First-principles data

VTe2 [C2/m] by r2SCAN+rVV10 → site moments (V) 1.62 μB
tetragonal Sr₂CaGa [I4̄] by DFT-r2SCAN → site moments (Ca) 0.07 μB, site moments (Ga) -0.14 μB
Rb4Np3PuSe8 [R-3m] by r2SCAN+rVV10 → site moments (Np) 3.75 μB, site moments (Pu) 4.89 μB
L21 Co₂FeIn by DFT-r2SCAN → site moments (Co) 1.47 μB, site moments (Fe) 3.06 μB, site moments (In) -0.06 μB
Gd2Mo3O12 [C2/c] by DFT-r2SCAN → site moments (Gd) 6.88 μB
V5Mn4Ru [P4/mmm] by DFT-r2SCAN → site moments (Ru) 0.52 μB
PuI2Cl6 [C2/c] by r2SCAN+rVV10 → site moments (Pu) 3.87 μB
monoclinic Sr₆CrRu₂O₁₂ [C2/m] by r2SCAN+U → site moments (Cr) -2.25 μB, site moments (Ru) 1.26 μB
rhombohedral Rb₄Ce₃NpTe₈ [R3̄m] by r2SCAN+rVV10 → site moments (Ce) 1.05 μB, site moments (Np) 3.83 μB
rhombohedral Ag₆PdF₁₂ [R3̄] by DFT-r2SCAN → site moments (Ag) 0.23 μB, site moments (Pd) -0.07 μB
cubic Co₅AuS₈ [F4̄3m] by DFT-r2SCAN → site moments (Au) -0.04 μB
triclinic K₃Sr₂WO₆ [P1̄] by r2SCAN+U → site moments (W) 0.45 μB
orthorhombic CrNiAs [Pnma] by DFT-r2SCAN → site moments (Cr) 3.12 μB, site moments (Ni) -0.14 μB, site moments (As) -0.13 μB [expt.: CrNiAs (P-62m): ordered moment 1.25 μB (powder, for Cr, neutron diffraction), ordered moment 0.15 μB (powder, for Ni, neutron diffraction)]
monoclinic LaCeCuS₄ [P2₁/m] by DFT-r2SCAN → site moments (Ce) 0.87 μB
triclinic C₄₀H₂₈CuN₂O₆ [P1̄] by r2SCAN+rVV10 → site moments (Cu) 0.72 μB
cubic ScNiRhGa [F4̄3m] by DFT-r2SCAN → site moments (Ni) 0.43 μB, site moments (Rh) 0.23 μB
hexagonal MnNi₅ [P6̄2m] by DFT-r2SCAN → site moments (Mn) 3.52 μB
monoclinic TlEuW₂O₈ [C2/c] by DFT-r2SCAN → site moments (Eu) 5.95 μB
tetragonal Sr₂CaGe₂ [P4/mbm] by DFT-r2SCAN → site moments (Sr) 0.04 μB, site moments (Ca) 0.07 μB
tetragonal SrEuAg₂S₂F₂ [P4mm] by DFT-r2SCAN → site moments (Eu) 6.69 μB
monoclinic Li₄PdIrO₆ [C2] by DFT-r2SCAN → site moments (Ir) 0.47 μB
monoclinic Ca₂HfRuO₆ [P2₁/c] by DFT-r2SCAN → site moments (Ru) 1.16 μB
monoclinic K₃LiU₂S₆ [C2/m] by r2SCAN+rVV10 → site moments (U) 1.93 μB
rhombohedral NaPb₂PuO₆ [R3] by r2SCAN+U → site moments (Pu) 1.27 μB